DFT results

K4NpPu3S8 (R-3m) / HSE06 / calculated Eg 1.69 eV
GaZn5 (P-6m2) / HSE06 / calculated Eg 0.00 eV
Cu6PS5Br (R3c, No. 161) / r2SCAN / calculated Eg 1.09 eV; vs measured: Cu6PS5Br (F-43m): band gap = 2.2 eV (powder, UV-vis-NIR diffuse reflectance)
SrAsH (P21/m) / HSE06 / calculated Eg 1.24 eV
C2H12F6N6Ti (C2/m), -1.2% biaxial strain in the (001) plane / rVV10 / calculated Eg 2.48 eV
Li2KSb (R-3m, No. 166) / PBEsol+D3 / calculated Eg 0.63 eV
NiWO9P2 (Pnma, No. 62) / HSE06 / calculated Eg 3.11 eV
GaInTe3 (R3m, No. 160) / r2SCAN+D3(BJ) / calculated Eg 0.00 eV
VTaO5 (P21/c, No. 14) / HSE06 / calculated Eg 3.62 eV
CdSnBi2 (Fm-3m) / LDA / calculated Eg 0.00 eV
PuFr2O4 (I4/mmm, No. 139) / HSE06 / calculated Eg 2.27 eV
YbFe4Ge2 (P42/mnm) / HSE06 / calculated Eg 0.00 eV